According to r2SCAN, monoclinic intermetallic TiPtZn2 [P21/m, monoclinic] has a mean atomic volume of 14.8 Å^3/atom.
At the PET-OMAD-S (machine-learned potential) level, Ba2ZnN2 [I4/mmm] shows a mean atomic volume of 21.9 Å^3/atom. When it is measured, the volume is 22.51 Å³/atom (diffraction).
At the r2SCAN level, monoclinic platinum bismuth phosphide (Pt6Bi2P) [C2/m, monoclinic] shows a mean atomic volume of 18.0 Å^3/atom.
According to r2SCAN, rhombohedral intermetallic MoPd2Au [R3m, rhombohedral] has a mean atomic volume of 15.7 Å^3/atom.